Calculated properties

formula; space group; case; functional; remark; calculated bandgap [eV]; lab value
K3SbS4; Cmc21; -; PBE+D3; -; 2.2; -
AlInO3; Pnma; -; DFT-HSE06; -; 4.1; -
BSi2As; I-42d; -; TASK; -; 0.5; -
Ti3ZrN4; Cmmm; -; DFT-HSE06; -; 0.0; -
Li3Ni2SbO6; C2/m; -; DFT-HSE06; -; 4.7; -
orthorhombic TiLa2O5; -; -; GW (G0W0 from r2SCAN); -; 5.7; -
BiPbK2Sb; Ima2; -; vdW-DF2; -; 0.0; -
Al2GaSb3; P3m1; under 8 GPa pressure; RS-DDH; -; 1.3; -
RhHfAs; P-62m; (10-10) face, film thickness 11.4 Å; DFT-r2SCAN; -; 0.0; -
InLa2O2; I4/mmm; (001) plane strained biaxially by +0.8%; HSEsol; -; 0.0; -
Cd3Mg2TeS4; I-4m2; -; DFT-HSE06; -; 1.8; -
NbCu2; Immm; -; HISS; -; 0.0; -
Rh2Re; Cmcm; -; WC; -; 0.0; -
GaInN2; P3m1; -; GW (G0W0 from PBE); -; 0.7; In0.5Ga0.5N (alloy, wurtzite, P63mc): band gap 1.75 eV (film, 295 K, optical absorption)
pyrochlore holmium digermanate; -; -; DFT-HSE06; 4f levels left out; 5.3; -
LaIrGeN; P4/nmm; -; DFT-r2SCAN; -; 0.0; -